Computed values

Formula; Space group; Theory; Theoretical smallest direct gap [eV]; measured
ZrCuSiAs-type LaZnAsO; P4/nmm, No. 129; DFT-HSE06; 1.31; band gap = 1.5 eV (tetragonal ZrCuSiAs-type, quoted from earlier work)